Simulation summary

Cu2ZnSiS4 in Pmn21, Ge substituting for Si, 1 in 4 / r2SCAN+D3(BJ)-ATM / calculated largest energy gap near the Fermi level: 1.493 eV / calculated HOMO-LUMO energy gap ΔEHL: 1.493 eV [observed: undoped Cu2ZnSiS4 (wurtz-stannite, Pmn21): band gap 2.97 eV (300 K, indirect)]
BaV2O6 in C2/m, v_O (q = 0) center (site 2 of 3), periodic cell with 27 atoms / r2SCAN / calculated largest energy gap near the Fermi level: 2.316 eV / calculated HOMO-LUMO energy gap ΔEHL: 0.164 eV
Ca2Al2O5 in Ima2, P substituting for O (site 3 of 3), 1 in 20 / GW (G₀W₀@r2SCAN) / calculated largest energy gap near the Fermi level: 2.524 eV / calculated HOMO-LUMO energy gap ΔEHL: 2.520 eV
La3Y2LuO9 in P3m1, N_O center (next to 2 La, 1 Lu and 1 Y), 11.1% N doping / HSE06 / calculated largest energy gap near the Fermi level: 2.313 eV / calculated HOMO-LUMO energy gap ΔEHL: 2.313 eV / net spin magnetic moment per cell: 1 Bohr magnetons / maximum local spin moment: 0.767 Bohr magnetons
Cd3ZnSe4 in P-43m, neutral Zn interstitial, 32-atom cell / HSE06 / calculated largest energy gap near the Fermi level: 1.115 eV / calculated HOMO-LUMO energy gap ΔEHL: 1.115 eV
YHBrI in R3m / DD-r2SCANH / calculated largest energy gap near the Fermi level: 4.713 eV / calculated HOMO-LUMO energy gap ΔEHL: 4.713 eV
AgZn2InS4 in I-42m / HSE06 / calculated largest energy gap near the Fermi level: 2.183 eV / calculated HOMO-LUMO energy gap ΔEHL: 2.183 eV [observed: Ag0.5In0.5ZnS2 (alloy): optical gap 1.95 eV (solid solution of ZnS and AgInS2)]
KHfO3 in C2/m, neutral O vacancy (3-fold site), 40-atom cell / HISS / calculated largest energy gap near the Fermi level: 3.005 eV / calculated HOMO-LUMO energy gap ΔEHL: 3.005 eV
MgHgSn2P4 in I-4, Ge_P center, 1/16 substitution / HSE06 / calculated largest energy gap near the Fermi level: 0.739 eV / calculated HOMO-LUMO energy gap ΔEHL: 0.000 eV
Mn2GeBr6 in C2/m, Te_Br center (next to 2 Ge and 1 Mn), 1/24 substitution / HSE06 / calculated largest energy gap near the Fermi level: 2.618 eV / net spin magnetic moment per cell: 39 Bohr magnetons / maximum local spin moment: 4.564 Bohr magnetons
Mg2Pb5S4Se3 in R3m, V_S (q = 0) center (site 3 of 4), periodic cell with 42 atoms / HSEsol / calculated largest energy gap near the Fermi level: 0.662 eV / calculated HOMO-LUMO energy gap ΔEHL: 0.662 eV
OsRuP4 in P2/m, Mn_Ru center, 1/8 substitution / DD-RSH-CAM / calculated largest energy gap near the Fermi level: 0.439 eV / calculated HOMO-LUMO energy gap ΔEHL: 0.439 eV / net spin magnetic moment per cell: 1 Bohr magnetons / maximum local spin moment: 2.205 Bohr magnetons
Sr2SnO4 in P42/ncm, Pd substituting for Sn, 1 in 4 / vdW-DF3-opt1 / calculated largest energy gap near the Fermi level: 1.049 eV / calculated HOMO-LUMO energy gap ΔEHL: 1.049 eV [observed: undoped Sr2SnO4 (Cmce): optical gap 4.6 eV (roughly, at an unstated temperature, by optical absorption)]
juangodoyite Na2CuC2O6, Ag_Na center, 1/8 substitution / HSE06 (remark: doubtful) / calculated largest energy gap near the Fermi level: 3.489 eV
Zn2SnSi2O8 in C2/m, V_Si (q = 0) center, periodic cell with 26 atoms / HSE06 (remark: doubtful: the run may have ended in a false, metastable or unconverged electronic or spin state) / calculated largest energy gap near the Fermi level: 1.731 eV / calculated HOMO-LUMO energy gap ΔEHL: 0.000 eV
Ge4Se3Te in Pm / sX-LDA / calculated largest energy gap near the Fermi level: 0.878 eV / calculated HOMO-LUMO energy gap ΔEHL: 0.878 eV